- TiHg (AuCu (L1_0) type, P4/mmm, Z = 1): cell volume V (measured) 36.59 Å³
- Li9S3N (Pm-3m, 13 atoms per cell): cell volume V (measured) 167.7 Å³
- Ca3Fe2Si3O12 (Ia-3d, 160 atoms per cell, 200 K, diffraction): cell volume V (measured) 1752 Å³
- Mn2P (Fe2P type, P-62m, 9 atoms per cell): cell volume V (measured) 110.4 Å³
- Ce4S3O4 (Pbam, Z = 2, diffraction): cell volume V (measured) 394 Å³
- Na2ZrSi4O11 (C2/c, Z = 4, diffraction): cell volume V (measured) 920.4 Å³
- K2ScFSi4O10 (narsarsukite type, I4/m, Z = 4): cell volume V (measured) 1026 Å³
- HfPtAl (P-62c, Z = 6, polycrystal, X-ray powder diffraction): cell volume V (measured) 309.9 Å³
- ThNi5 (D2d, P6/mmm, 6 atoms per cell): cell volume V (measured) 84.57 Å³
- CoCr2O4 (spinel, Fd-3m, 56 atoms per cell): cell volume V (measured) 575.9 Å³
- Ba5Ga5Sn (P-6m2, 11 atoms per cell, diffraction): cell volume V (measured) 338 Å³
- CdF2 (cF12, Fm-3m, Z = 4): cell volume V (measured) 156.6 Å³